Calculated properties

Hf2Co3Si in P63/mmc | r2SCAN | V/N: 13.3 Å³ per atom
YFe4Ge2 in P42/mnm | r2SCAN | V/N: 15.2 Å³ per atom
K6Br5Cl in C2/m | r2SCAN+rVV10 | V/N: 34.2 Å³ per atom
Nb2MnB2 in Immm | r2SCAN | V/N: 11.6 Å³ per atom
Ti6Fe7Zn5 in R-3m, no spin | r2SCAN | V/N: 13.0 Å³ per atom
CrB-type SrSi in Cmcm | r2SCAN | V/N: 27.7 Å³ per atom [measured: volume = 27.64 Å³/atom (diffraction)]
LiGaO2 in I-42d | PBEsol | V/N: 10.8 Å³ per atom [measured: LiGaO2 (Pna21): volume = 10.75 Å³/atom (diffraction)]
RhPtZnGa in F-43m | r2SCAN | V/N: 13.8 Å³ per atom
Rb2LiIrBr6 in P-3m1 | r2SCAN+SOC | V/N: 30.6 Å³ per atom
NaInO2 in R-3m | LDA | V/N: 12.0 Å³ per atom
Si7O4N6 in Cmc21 | r2SCAN | V/N: 12.3 Å³ per atom
Ti4GaB6 in Pmmm | r2SCAN | V/N: 9.7 Å³ per atom
Ga2Al2N3P in P3m1, +1.6% biaxial strain in the (0001) plane | HSE12s | V/N: 12.9 Å³ per atom
BaMgAu2Zn in I-4m2 | r2SCAN | V/N: 23.9 Å³ per atom
Mg2Ti3 in P-3m1 | r2SCAN | V/N: 19.0 Å³ per atom
Ni3Li3Ga2 in Pmmm | PBEsol | V/N: 11.7 Å³ per atom
GaTi5Se8 in P1 | r2SCAN | V/N: 21.7 Å³ per atom
CsPbP in P63mc | r2SCAN+rVV10 | V/N: 35.0 Å³ per atom
LiZrRuP in F-43m | LDA | V/N: 13.5 Å³ per atom
KNa2Ag3O6 in C2/m | PBEsol | V/N: 13.9 Å³ per atom
MgCdPd3Si in R3m | WC | V/N: 16.0 Å³ per atom
Bi6VO8(PO4)2 in C2 | r2SCAN+U | V/N: 13.6 Å³ per atom
In3AuSb4 in I-42m | r2SCAN | V/N: 33.7 Å³ per atom
Au0.254Ag0.746 in Fm-3m, random alloy | r2SCAN | V/N: 17.3 Å³ per atom